Formula	Symmetry	Case	Method	Remark	Result	measured
Sm3MnAlS7	P6_3	temperature: 300 K	DFT (r2SCAN)	-	phonon frequency at 50% of cumulative κ_lat (grain size 100 nm) 40 1/cm; phonon frequency at 90% of cumulative κ_lat (grain size 100 nm) 112 1/cm	-
a-Si91C9 (at.%, 2.411 g/cc)	-	-	DFT (r2SCAN)	a learned potential made the glass	dielectric constant κ (static) 18.228	-
Sc6Co2Rh	Immm	-	DFT (r2SCAN)	-	formation enthalpy -0.3 eV/atom	-
Sc2Hf3Co2	C2/m	-	DFT (r2SCAN)	-	principal EFG component Vzz at the Sc site 1.08 ×10²¹ V/m²; quadrupole asymmetry parameter for scandium 0.49; magnitude of CQ(Sc) 5.73 MHz; highest zero-field quadrupole resonance frequency of the Sc nuclei 1.20 MHz; principal EFG component Vzz at the Co site 5.06 ×10²¹ V/m²; quadrupole asymmetry parameter for cobalt 0.42	-
Zr3TiO8	I-42m	(001) surface	r²SCAN+rVV10	-	E_surf 1.5 J/m2	-
Mn3SnO8	R-3m	-	r²SCAN+U	-	Néel temperature 66 K; magnetic transition temperature (MFA) 123 K; θCW 95 K; energy width of the spin-wave spectrum 37 meV; highest magnon speed 1.8 km s⁻¹; lowest spin-wave speed c_min 1.4 km s⁻¹	-
MgPt5As	P4/mmm	neutral Pt vacancy defect (VPt), Wyckoff position 4i (0, 0.5, 0.28), Pt-rich limit	DFT (r2SCAN)	-	E_form 1.1 eV	-
Sr3Mg7Sn4	C2/m	-	DFT (r2SCAN)	-	bulk modulus K 40 GPa	-
MoIr3	P6_3/mmc	-	hybrid DFT (HSE06)	-	min. optical phonon freq. at Γ (imag. as negative) 104.4 1/cm	-
antiperovskite Co3PdN	-	-	DFT (r2SCAN)	-	on-site magnetic moment m_Co 1.74 Bohr magnetons; on-site magnetic moment m_Pd 0.24 Bohr magnetons; on-site magnetic moment m_N 0.14 Bohr magnetons	Co3PdN (Pm-3m): ordered moment 1.2 μB (film, for Co, magnetometry)
K2NaAuF6	Fm-3m	-	SevenNet-0 (machine-learned potential)	-	volume per atom 17 Å³/atom	-
C4H8Cl2NpO3	C2/c	-	r²SCAN+rVV10 shifted to the HSE06 gap	-	long-wavelength refractive index 1.74; clamped-ion dielectric permittivity ε(∞) 3.01; RI at 589 nm 1.78; birefringence Δn at long wavelengths 0.029; optical birefringence at 589 nm 0.072; Abbe number (νd) 18	-
Ba3Pd4Sn2	C2/m	-	DFT (r2SCAN)	-	nearest-neighbour Pd–Sn distance 2.70 Å; nearest-neighbour Ba–Pd distance 3.27 Å	-
BaAlNbO5	C2/c	K on Ba's site	r²SCAN with HSE06 band edges	further charges may be stable	(−1/0) thermodynamic transition level above the valence band edge 1.18 eV; (−1/0) thermodynamic transition level below the conduction band edge 3.30 eV	-
Sc4PTe2S	P2/m	-	DFT (r2SCAN)	-	CIELAB lightness L* 64; CIELAB a* (+ red, − green) 6; CIELAB b* 8; chroma (C*ab) 10	-
HfMn2Pd8	C2/m	-	DFT (r2SCAN)	-	partial DOS of Hf 5d states at EF per eV and Hf atom 0.66; partial DOS of Mn 3d states at EF per eV and Mn atom 0.23; partial DOS of Pd 4d states at EF per eV and Pd atom 0.25	-
C7H5FeNO5	P21/c	-	r²SCAN+rVV10	-	electron effective mass along the a axis 1.2 m_e; electron effective mass perpendicular to the ab plane 19 m_e; me* along b 33 m_e	-
(0001) KZnAs surface	P-6m2	-	r²SCAN+rVV10	-	E_surf 0.6 J/m2	-
La4N2Te3	Pnma	at 600 K	r²SCAN+rVV10	-	κ_lat (a axis) 0.68 W/(m K); lattice thermal conductivity along the b axis 1.1 W/(m K); c-axis phonon thermal conductivity kph 0.75 W/(m K)	-
amorphous Al49La34Ba17 oxide	-	-	r²SCAN+rVV10	a learned potential made the glass	harmonic lattice specific heat CV at 500 K 0.500 J g⁻¹ K⁻¹; harmonic lattice specific heat CV at 600 K 0.518 J g⁻¹ K⁻¹	-
(001) In2GeSe surface	I-42d	terminated by a half-occupied layer of In, with GeSe beneath, from the bulk band edges	r²SCAN+rVV10	-	E_vac − E_CBM 4.5 eV	-
LiSnAsF6	P3	-	r²SCAN+rVV10	-	electron DOS effective mass 2.0 m_e; effective density of states in the conduction band at room temperature 7.2e+19 per cm³; ΔE to next CB 0.63 eV; hole mass 6.1 m_e; effective hole mass for density of states calculations 8.5 m_e; effective density of states for holes at room temperature 6.2e+20 per cm³	-
Ba2Sr2P2O	I4/mmm	temperature: 300 K	r²SCAN+rVV10	-	force from third-order IFCs as % of that from second-order IFCs at classical thermal displacements 17; percentage contribution of four-phonon processes to the scattering of heat-carrying phonons 21; tunnelling contribution as a percentage of thermal conductivity 10	-
CaNiPd3O8	R-3m	at 600 K	r²SCAN+U	-	force from third-order IFCs as % of that from second-order IFCs at classical thermal displacements 19; percentage contribution of four-phonon processes to the scattering of heat-carrying phonons 10; tunnelling contribution as a percentage of thermal conductivity 6	-